Simulation summary

Compound	Space group	Case	measured	Theory	Remark	Result
SrNbO2N	I4/mcm	-	band gap 1.8 eV (perovskite, powder, UV-vis diffuse reflectance spectroscopy)	HSE06	-	computed minimum direct band gap 1.50 eV; computed band gap with SOC 1.42 eV
K2SnP2S6	P-3	-	-	HSE06	-	computed minimum direct band gap 1.44 eV; computed band gap with SOC 1.40 eV
RbAsH2	Pmmn, no. 59	-	-	r2SCAN	-	computed minimum direct band gap 2.04 eV
α-sodium tetraborate	-	-	-	B3LYP	-	computed minimum direct band gap 6.63 eV
K3Tb3HfS8	R-3m, no. 166	-	-	HSE06	4f levels left out	computed minimum direct band gap 2.83 eV; computed band gap with SOC 2.76 eV; computed direct band gap with SOC 2.76 eV
Hf2RuPdSb2	I-42d, no. 122	-	-	HSE06	-	computed minimum direct band gap 1.45 eV; computed band gap with SOC 1.12 eV; computed direct band gap with SOC 1.42 eV
SrBiO2I	Cmcm, no. 63	-	-	HSE06	-	computed minimum direct band gap 4.29 eV
Hg3Be4Te7	C2, no. 5	-	-	r2SCAN	-	computed minimum direct band gap 1.66 eV; computed band gap with SOC 1.29 eV
TiTaSbO6	P-1, no. 2	-	-	HSE06	-	computed minimum direct band gap 3.76 eV; computed band gap with SOC 3.67 eV; computed direct band gap with SOC 3.75 eV
Ba5(BO3)3F	Pnma	on the r2SCAN structure	optical gap 5.42 eV (orthorhombic, Sr5(BO3)3F type, single crystal, 80 K, optical absorption)	GLLB-SC	-	computed minimum direct band gap 7.90 eV
LuCuO3	Pnma, no. 62	-	-	r2SCAN	-	computed minimum direct band gap 0.52 eV; computed band gap with SOC 0.41 eV
Co2GeF8	P-1, no. 2	-	-	HSE06	-	computed minimum direct band gap 5.02 eV
In6Ga4Te25	I-4, no. 82	-	-	HSE06	-	computed minimum direct band gap 1.53 eV; computed band gap with SOC 1.46 eV
β-strontium orthosilicate	P2_1/c, no. 14	-	-	HSE06	-	computed minimum direct band gap 6.37 eV; computed band gap with SOC 6.34 eV
C28H22Cl4N2Pt	P-1, no. 2	-	-	HSE06	-	computed minimum direct band gap 2.59 eV; computed band gap with SOC 2.64 eV; computed direct band gap with SOC 2.64 eV
ScHf4Ir2Cu3Sn2Ge3	C2, no. 5	-	-	HSE06	-	computed minimum direct band gap 0.71 eV; computed band gap with SOC 0.29 eV
Sn2Sb2Se5	P-3m1, no. 164	-	-	HSE06+D3	-	computed minimum direct band gap 0.27 eV; volumetric mass density 6.27 g cm⁻³; ΔE vs. competing phases 35 meV/atom
K6OBr2Cl2	C2/m, no. 12	-	-	HSE06	-	computed minimum direct band gap 2.81 eV; computed band gap with SOC 2.81 eV
Sr3Cu2O4Cl2	I4/mmm, no. 139	-	-	HSE06	-	computed minimum direct band gap 3.39 eV
Ca2Al2Sn2O9	Pbcn, no. 60	-	-	HSE06	-	computed minimum direct band gap 4.84 eV; computed band gap with SOC 4.84 eV; computed direct band gap with SOC 4.84 eV
C18H14N4S3	C2/c, no. 15	-	-	HSE06	-	computed minimum direct band gap 2.38 eV; computed band gap with SOC 2.38 eV
K2Pu3O8(SeO3)2	P-1, no. 2	-	-	HSE06	-	computed minimum direct band gap 2.74 eV
Bi10O12(SeO4)3	C2	-	-	r2SCAN	-	computed minimum direct band gap 3.21 eV; computed band gap with SOC 2.86 eV
CsC2N2I3	Pmmn, no. 59	-	-	HSE06	-	computed minimum direct band gap 4.53 eV; computed band gap with SOC 4.10 eV; computed direct band gap with SOC 4.31 eV
PZT 60/40	Cm, no. 8	-	-	HSE06	-	computed minimum direct band gap 3.86 eV; computed band gap with SOC 3.62 eV
C16H18N4O4	P-1, no. 2	-	-	HSE06	-	computed minimum direct band gap 3.16 eV; computed band gap with SOC 3.12 eV
ThZrGe2O8	I-4m2, no. 119	-	-	r2SCAN	-	computed minimum direct band gap 4.68 eV; computed band gap with SOC 4.23 eV
Na3EuF7	Cm, no. 8	-	-	r2SCAN	-	computed minimum direct band gap 0.53 eV
InGaWO6	P-31c	-	-	r2SCAN	-	computed minimum direct band gap 3.24 eV; computed band gap with SOC 3.07 eV
CsBe2ScF8	R-3, no. 148	-	-	HSE06	-	computed minimum direct band gap 8.55 eV; computed band gap with SOC 8.49 eV
K4Mg3F10	I4/mmm, no. 139	-	-	HSE06	-	computed minimum direct band gap 9.28 eV; computed band gap with SOC 9.08 eV
CdBeTe2	I-42d, no. 122	-	-	HSE06+D3	-	computed minimum direct band gap 2.67 eV; computed band gap with SOC 2.35 eV; volumetric mass density 5.89 g cm⁻³; ΔE vs. competing phases 18 meV/atom